DFT results

AlGa2BaLiN4 [#84] / r²SCAN+U ΔSCF, scaled to measurement / estimated energy of Ce³⁺'s lowest 4f-5d absorption 2.15 eV
CaLiNaI4 [#10] / PBEsol ΔSCF, scaled to measurement / estimated energy of Ce³⁺'s lowest 4f-5d absorption 3.32 eV
monoclinic LaPO4 / r²SCAN+U ΔSCF, scaled to measurement / estimated energy of Ce³⁺'s lowest 4f-5d absorption 4.51 eV